DFT results

With PET-OMat-S (machine-learned potential), we obtain for ScGaGeTe (P2/m) (1 + 1 superlattice) a bulk modulus of 53 GPa.

With GGA-PBEsol, we obtain for intermetallic LuScRu$_2$ (Fm$\bar{3}$m) a bulk modulus of 149 GPa.

With r²SCAN, we obtain for Al9 Dy1 Ni3 (R32) a bulk modulus of 114 GPa.

Calculations on NiRh2Ga3 (P4/mmm) with PET-OMat-S (machine-learned potential) yield a bulk modulus of 162 GPa.

Calculations on Sn3As4 (P-43m) with r2SCAN+rVV10 yield a bulk modulus of 45 GPa.

With r²SCAN, we obtain for lanthanum oxytelluride (P6$_3$/mmc) a bulk modulus of 86 GPa.

With r²SCAN, we obtain for Sc2Ir5GaSi2 (P4/mbm) a bulk modulus of 222 GPa.

Calculations on Ba2 Ga2 Ge2 P1 (C2/m) with r²SCAN yield a bulk modulus of 45 GPa.

Calculations on intermetallic Y$_4$Rh$_3$Zn (Pmmm) with r²SCAN yield a bulk modulus of 101 GPa.

With r²SCAN, we obtain for europium palladium gold germanide (Eu$_2$Pd$_3$AuGe$_4$) (P$\bar{4}$m2) a bulk modulus of 94 GPa.

Calculations on intermetallic Sr$_6$Rh$_2$Au (P$\bar{3}$1m) with r²SCAN yield a bulk modulus of 26 GPa.

Calculations on zirconium nickel tin antimonide (Zr$_{10}$NiSnSb$_4$) (I422) with r²SCAN yield a bulk modulus of 119 GPa.

As measured, AgInS2 (chalcopyrite, I-42d) has a bulk modulus of 54.1 GPa. With r²SCAN, we obtain for AgInS2 (Pna21) a bulk modulus of 58 GPa.

With PET-OMat-S (machine-learned potential), we obtain for ordered LaNi$_4$Si$_{0.5}$Ge$_{0.5}$ (Immm) a bulk modulus of 133 GPa.

Calculations on Fe2PtNiN (P4/mmm) with rVV10 yield a bulk modulus of 208 GPa.

With r²SCAN, we obtain for iron aluminum silicide (Fe$_6$AlSi) (P4/mmm) a bulk modulus of 164 GPa.

With r2SCAN+rVV10, we obtain for Y2AlSb (Amm2) a bulk modulus of 74 GPa.

Calculations on TaNiRu (Cm) with r²SCAN yield a bulk modulus of 257 GPa.

With r2SCAN+rVV10, we obtain for O1 Sr2 Te1 (P4/nmm) a bulk modulus of 50 GPa.

Calculations on hafnium niobium gallium carbide (HfNbGaC) (Pm) with PET-MAD-S 1.6 (machine-learned potential) yield a bulk modulus of 147 GPa.

Calculations on KHgSbS3 (C2/c) with r2SCAN+rVV10 yield a bulk modulus of 22 GPa.

With r²SCAN, we obtain for Tb2FeGa8 (P4/mmm) a bulk modulus of 79 GPa.

As measured, GaSe (P-6m2) has a bulk modulus of 34 GPa (give or take 2, by compression). With r2SCAN+rVV10, we obtain for 2H ε-gallium monoselenide a bulk modulus of 32 GPa.

Calculations on intermetallic Zr$_8$In (I4/mmm) with r²SCAN yield a bulk modulus of 94 GPa.

Calculations on BaGa4O7 (Pmn21) with r²SCAN yield a bulk modulus of 42 GPa.

With r2SCAN+rVV10, we obtain for Y4PtAsTe2 (P2/m) a bulk modulus of 70 GPa.

With r2SCAN+rVV10, we obtain for Zr3GeO8 (I-42m) a bulk modulus of 224 GPa.

With GGA-PBEsol, we obtain for iron lead silicide (Fe$_3$PbSi$_2$) (P$\bar{6}$m2) a bulk modulus of 153 GPa.

In the lab, ZnWO4 (P2/c) shows a bulk modulus of 145 GPa (wolframite). With r²SCAN, we obtain for ZnWO4 (P2/c) a bulk modulus of 161 GPa.

With r2SCAN+U, we obtain for Mn1 O8 Pb1 S2 (P4$_3$2$_1$2) a bulk modulus of 72 GPa.

With r2SCAN+rVV10, we obtain for bismuth indium selenide (BiInSe$_3$) (R3m) a bulk modulus of 35 GPa.

In experiments on RuB (P-6m2), the bulk modulus is 261 GPa (powder). With r²SCAN, we obtain for RuB (P-6m2) a bulk modulus of 326 GPa.